Calculated properties

We ran PBEsol+DMFT on Li3CuAgO4 in Cm and found that its γ is 70.803 mJ/(mol K²).

When Ti₂FeCo₂ in Immm (uniaxial strain ε = -1% along [001]) is calculated with PBEsol+DMFT, the γ is 34.405 mJ/(mol K²).

When VRh₂Sn in I4/mmm is calculated with PBEsol+DMFT, the γ is 43.32 mJ/(mol K²).

When CrRhPt₄ in Cm is calculated with PBEsol+DMFT, the γ is 45.624 mJ/(mol K²).

When CaCo2O6 in P-31m is calculated with PBEsol+DMFT, the γ is 85.932 mJ/(mol K²).

When A15 Nb₃Si (-2.4% (111) biaxial strain) is calculated with PBEsol+DMFT, the γ is 13.508 mJ/(mol K²). In the lab, unstrained Nb3Si (A15, Pm-3n) shows a Sommerfeld coefficient of 24 mJ/(mol K²).

We ran PBEsol+DMFT on VNi₂Zn₃ in P4/mmm and found that its γ is 10.752 mJ/(mol K²).

We ran PBEsol+DMFT on TiNb₂Mo₆ (001) in P1̄ (15.1 Å thick film) and found that its γ is 18.468 mJ/(mol K²).

We ran PBEsol+DMFT on MoCu₃ in Pmmn and found that its γ is 12.448 mJ/(mol K²).

When VMoB2 in P-1 is calculated with PBEsol+DMFT, the γ is 5.328 mJ/(mol K²).

When TaNbVN₃ in P3m1 (+1.5% (0001) biaxial strain) is calculated with PBEsol+DMFT, the γ is 1.164 mJ/(mol K²).

When Mo₂STe₃ in P3m1 ((0001) plane strained biaxially by +3%, remaining dimensions unchanged) is calculated with PBEsol+DMFT, the γ is 1.518 mJ/(mol K²).

When the (010) surface of Ti2Ta2Zn in Fmmm (6.5 Å film) is calculated with PBEsol+DMFT, the γ is 20.950 mJ/(mol K²).

When MoReGaC in P3̄m1 (same cell size and shape as MoMnGaC) is calculated with PBEsol+DMFT, the γ is 6.848 mJ/(mol K²).

When Pd₄Ni in Immm (same cell size and shape as Rh₄Ni) is calculated with PBEsol+DMFT, the γ is 40.825 mJ/(mol K²).

When YRu3B2 in P6/mmm is calculated with PBEsol+DMFT, the γ is 9.084 mJ/(mol K²). Measurements on it find a Sommerfeld coefficient of 14.88 mJ/(mol K²) (at a low temperature, from the heat capacity, on a polycrystal).

We ran PBEsol+DMFT on TiVO₄ (001) in Pmma (9.4 Å thick film) and found that its γ is 107.64 mJ/(mol K²).

We ran PBEsol+DMFT on NiCu₃ (112̄0) in R3̄m (3.7 Å thick film) and found that its γ is 17.124 mJ/(mol K²).

We ran PBEsol+DMFT on LiMgLa₂Ru₂Si₄ in C222 (+3% (001) biaxial strain) and found that its γ is 18.13 mJ/(mol K²).

We ran PBEsol+DMFT on CoBiS in Pmn2₁ (+0.75% (010) biaxial strain) and found that its γ is 3.078 mJ/(mol K²).

When Ru4CuAl3 in P4/mmm is calculated with PBEsol+DMFT, the γ is 24.256 mJ/(mol K²).

When Ti₃NbRu₃Co in Amm2 is calculated with PBEsol+DMFT, the γ is 24.864 mJ/(mol K²).

When Mo₂Rh₃Co₃ in Amm2 is calculated with PBEsol+DMFT, the γ is 29.712 mJ/(mol K²).

When V₃CN₂ in Ima2 (same cell size and shape as Ta₃CN₂) is calculated with PBEsol+DMFT, the γ is 5.058 mJ/(mol K²).

We ran PBEsol+DMFT on VAu in P4/mmm (-3% uniaxial strain along [001]) and found that its γ is 17.626 mJ/(mol K²).

We ran PBEsol+DMFT on GdCoSi3 in Fmm2 and found that its γ is 3.930 mJ/(mol K²).

We ran PBEsol+DMFT on rock-salt niobium carbide (NbC) in Fm3̄m (+3.38% shear deformation between [110] and [001]) and found that its γ is 1.836 mJ/(mol K²). When unstrained NbC (Fm-3m) is measured, the Sommerfeld coefficient is 2.84 mJ/(mol K²) (nearly stoichiometric, composition closest to 1:1).

We ran PBEsol+DMFT on Y₅TaNbO₁₂ in C2 and found that its γ is 4.18 mJ/(mol K²).

When molybdenum ditelluride (MoTe2) in Pnnm is calculated with PBEsol+DMFT, the γ is 2.667 mJ/(mol K²).

When VMn₂ in I4/mmm is calculated with PBEsol+DMFT, the γ is 13.224 mJ/(mol K²).

When NiCo₆Ge in P6̄m2 is calculated with PBEsol+DMFT, the γ is 87.92 mJ/(mol K²).

When Rb3CrO4 in I-42m (on the lattice of K3CrO4) is calculated with PBEsol+DMFT, the γ is 93.76 mJ/(mol K²).